r²SCAN predicts that tetragonal MgTiGa2 [P4/mmm, No. 123] (-0.8% uniaxial strain along [001]) (remark: without LO-TO splitting) has a highest-frequency Γ mode without LO–TO splitting of 328 1/cm.
r²SCAN predicts that monoclinic TiAu4Al [C2/m, No. 12] has a DOS(E_F) (with SOC) of 0.27 per eV per atom.
r²SCAN gives orthorhombic MnMoN2 [Pbcm, No. 57] a root mean square displacement (RMSD) of Mn along the crystallographic a axis at 298 K of 0.085 angstrom, a b-axis RMS displacement of Mn at 298 K of 0.081 angstrom, an rms thermal displacement of Mn atoms parallel to c at 298 K of 0.063 angstrom, a root mean square displacement (RMSD) of Mo along the crystallographic a axis at 298 K of 0.042 angstrom, a b-axis RMS displacement of Mo at 298 K of 0.043 angstrom and an rms thermal displacement of Mo atoms parallel to c at 298 K of 0.046 angstrom.
r²SCAN predicts that monoclinic Na2LaYO4 [P2/m, No. 10] has a calculated direct band gap of 4.64 eV.
r2SCAN+U+rVV10 predicts that monoclinic NiCl2·2H2O [C2/m, No. 12] has a conduction-band effective mass at 2° from the c axis of 1.5 m_e and an effective electron mass at 2° to the a* axis of 2.7 m_e.
r2SCAN shifted to the HSE06 gap gives layered perovskite rubidium lanthanum tantalate a long-wavelength refractive index of 1.94, a high-frequency dielectric constant ε_∞ of 3.78, a 589 nm refractive index of 1.98, a Δn (long-wavelength limit) of 0.047, a birefringence at 589 nm of 0.044 and a V-number of 37.
r²SCAN predicts that monoclinic Dy2Al3Si2 [C2/m, No. 12] has a bulk elastic modulus of 94 GPa.
r²SCAN predicts that trigonal MoCr3Ga2C2 [P3m1, No. 156] has a mean-field ordering temperature of 1010 K and a bandwidth of spin-wave excitations of 477 meV.
r2SCAN+rVV10 predicts that 3R-tungsten diselenide [R3m, No. 160] has a DOS effective mass m_d* of the conduction band of 1.8 m_e, a conduction band effective density of states N_c at room temperature of 6.1e+19 cm^-3, an energy separation between the two lowest conduction bands of 0.96 eV, a m_h of 0.84 m_e, an effective hole mass for density of states calculations of 0.84 m_e and a N_v at room temperature of 1.9e+19 cm^-3. When WSe2 (monolayer, P63/mmc) is measured, the hole mass is 0.45 m_e (monolayer, temperature dependence of Shubnikov-de Haas oscillation amplitude).
r2SCAN+rVV10 gives a γ′-Cu3Al(100)/tetragonal Mo5Si3(110) junction an ideal work of separation of 3.53 J/m^2, a minimum interfacial distance of 2.37 angstrom and a contact potential difference (CPD) of 0.418 eV.
the bands' velocities (r2SCAN, with PBEsol's spin-orbit correction) predicts that cubic ordered Hf0.5Ti0.5W2 [F-43m, No. 216] has a Drude plasma energy at the r2SCAN level, with any correction for the spin-orbit interaction of 4.54 eV.
r²SCAN gives CaTeO3 [P21] an rms atomic displacement of calcium per Cartesian direction at 298 K of 0.106 angstrom, an rms atomic displacement of tellurium per Cartesian direction at 298 K of 0.104 angstrom and an rms atomic displacement of oxygen per Cartesian direction at 298 K of 0.130 angstrom.